CaIr₄Ga₆ in I4̄2m | DFT (r2SCAN) | interband ε2 at 0.5 eV: 59 | interband ε2 at 0.75 eV: 55 | interband ε2 at 1 eV: 32 | interband ε2 at 1.25 eV: 25 | interband ε2 at 1.5 eV: 22 | interband ε2 at 2 eV: 14
BaZnPF in P4/nmm, La on Ba's site, in the growth that favours it most | r²SCAN with HSE06 band edges (remark: further charges may be stable) | formation energy with the Fermi level at midgap: -0.46 eV
Ti5C3As2 in R-3m | phonons alone in r²SCAN, at 300 K | electron mean free path λ (300 K): 3.2 nm | phonon contribution to the electrical resistivity at room temperature: 50.62 micro-ohm cm
SrMnSn in P4/nmm, at T = 600 K | DFT (r2SCAN) | heat-carrier mean free path (median): 14 nm | median group velocity of heat-carrying phonons: 2.0 km/s | median τ of heat-carrying phonons: 6.8 ps
CoAl15Sb12As4 in R3m | r²SCAN+rVV10 | modulus of rigidity (G): 27 GPa | Young's modulus: 71 GPa
Y5NiRu4 in P4/mmm | DFT (r2SCAN) | modulus of rigidity (G): 49.1 GPa | Young's modulus: 129 GPa | Poisson ratio (ν): 0.31 | crystal density: 7.75 g/cm3 | incompressibility K: 112 GPa | universal elastic anisotropy index: 0.45
C7H6BrNO in P212121 | r²SCAN+rVV10 | mean C Bader volume: 10.4 Å^3 | mean H Bader volume: 5.4 Å^3 | mean O Bader volume: 14.9 Å^3 | mean N Bader volume: 13.2 Å^3 | mean Br Bader volume: 35.7 Å^3
K2Ce2PuSe6 in C2/m | hybrid DFT (HSE06) | calculated direct gap Eg^dir: 1.26 eV
KTbCr₂O₈ in P2₁2₁2₁ | DFT (r2SCAN) | electron effective mass me* along the b direction: 12 mₑ | electron effective mass along a: 27 mₑ
KTlH₂Cl₄ in I422 | DFT (r2SCAN) | CBM effective mass: 0.62 mₑ
Ba₅PtSe₄ in I4/mmm, at T = 300 K | r²SCAN+rVV10 | median vg (heat carriers, lowest-κ direction): 1.3 km/s | median relaxation time of heat-carrying phonons along the lowest-κ direction: 24 ps
Ta₂CoAl₃ in R3̄m, under 7.5 GPa pressure | DFT-LDA | electronic density of states near the Fermi level (within about 0.2 eV): 0.740 states/eV per atom
AgScP₂O₇ in C2 | r²SCAN + SOC | spin-splitting energy ΔE (VB): 0.00 meV | conduction-electron spin splitting: 0.00 meV
Li₂MgBr₄ in Cmmm | DFT (r2SCAN) | nearest-neighbour bond length d(Mg–Br): 2.67 Å | nearest-neighbour bond length d(Li–Br): 2.74 Å
Na₂LaBiSe₄ in P2/m | r²SCAN+SOC | hole effective mass (harmonic mean over directions): 0.496 mₑ
GdFeGe₂ in Cmcm | MACE-MPA-0 (machine-learned potential) (remark: without LO-TO splitting) | maximum zone-center phonon frequency (no LO-TO splitting): 278 cm^-1
Sr₂CoPdO₆ in P1̄ | r²SCAN+U | 44 component of the elastic stiffness tensor in Voigt notation: 41.0 GPa | 55 component of the elastic stiffness tensor in Voigt notation: 34.4 GPa | 66 component of the elastic stiffness tensor in Voigt notation: 44.6 GPa | 14 component of the elastic stiffness tensor in Voigt notation: -1.8 GPa | 15 component of the elastic stiffness tensor in Voigt notation: 8.5 GPa | 16 component of the elastic stiffness tensor in Voigt notation: -0.3 GPa
Zr₂Pt₂InSb in I4̄2d | DFT (r2SCAN) | phonon free energy at 50 K: 27 meV per atom | phonon free energy at 100 K: 23 meV per atom | phonon free energy at 200 K: 2 meV per atom | phonon free energy at 298 K: -30 meV per atom | phonon free energy at 600 K: -171 meV per atom | phonon free energy at 1000 K: -418 meV per atom
Y₂MnNiGe₄ in Amm2 | DFT (r2SCAN) | Y 4d partial density of states at the Fermi level per eV per Y atom: 0.54 | Mn 3d partial density of states at the Fermi level per eV per Mn atom: 0.97 | Ni 3d partial density of states at the Fermi level per eV per Ni atom: 0.48 | Ge 4s partial density of states at the Fermi level per eV per Ge atom: 0.060 | Ge 4p partial density of states at the Fermi level per eV per Ge atom: 0.24
Cs₃HSe₂O₈ in C2/c | r²SCAN shifted to the HSE06 gap | optical absorption edge at 1 μm⁻¹ (direct transitions only): 6.83 eV | calculated onset energy in excess of the band gap Eg: 0.74 eV | optical absorption edge at 10 μm⁻¹ (direct transitions only): 7.20 eV | absorption coefficient at 589 nm from direct transitions: 0.00 per μm | ideal PCE at 0.5 μm absorber thickness (direct transitions only): 0.0 %
PbAc₃Ga₅O₁₄ in P321, at T = 300 K | DFT (r2SCAN) | percentage ratio of third-order to harmonic forces under classical thermal sampling: 16 | percentage contribution of four-phonon processes to the scattering of heat-carrying phonons: 18 | Wigner coherence term as a percentage of total κL: 36
Al₃RhS₆ in R3̄ | DFT (r2SCAN) | 15 component of the elastic stiffness tensor in Voigt notation: 12.1 GPa
TiVMoCu in F4̄3m | SG4 | V/N: 13.9 Å³/atom
YInSeS in R3m | r²SCAN+rVV10 (remark: without LO-TO splitting) | maximum zone-center phonon frequency (no LO-TO splitting): 245 cm^-1
Ba₂CuScO₄ in P4/mmm, holes | HSE06 + SOC | maximum power factor per unit relaxation time (PF/τ) at room temperature: 30 ×10¹⁰ W/(m K² s) | maximum power factor per unit relaxation time (PF/τ) at 600 K: 42 ×10¹⁰ W/(m K² s) | maximum power factor per unit relaxation time (PF/τ) at 900 K: 44 ×10¹⁰ W/(m K² s)
YTiO₃ in Cc, at T = 600 K | r²SCAN+U | frequency at 50% cumulative lattice thermal conductivity for 100 nm grains: 72 cm^-1 | frequency at 90% cumulative lattice thermal conductivity for 100 nm grains: 208 cm^-1
Hf2ZnGa in Amm2 | PET-OMat-S (machine-learned potential) | V/N: 18.5 Å³/atom
GaSe₂ in P1 | DFT (r2SCAN) | refractive index for light polarized at θ = 42° from z and φ = 33° from x: 2.518 | refractive index for light polarized at θ = 78° from z and φ = 137° from x: 2.715 | refractive index for light polarized at θ = 50° from z and φ = −123° from x: 3.463
boron trioxide (B₂O₃) in P2₁/m | DFT (r2SCAN) | bulk modulus B: 248 GPa; vs expt.: B2O3 (Cmc21): bulk modulus 169.9 GPa (XRD equation of state)
Ba₂LaSbO₆ in R3̄ | DFT (r2SCAN) | r2SCAN electronic dielectric constant: 4.01
BaSc₂S₄ in Cmcm | DFT (r2SCAN) | hull distance: 37 meV per atom | E_coh: 5.41 eV per atom | crystal density: 3.69 g/cm3
Tl₃SbS₄ in P1̄ | r²SCAN+rVV10 | CBM effective mass: 0.40 mₑ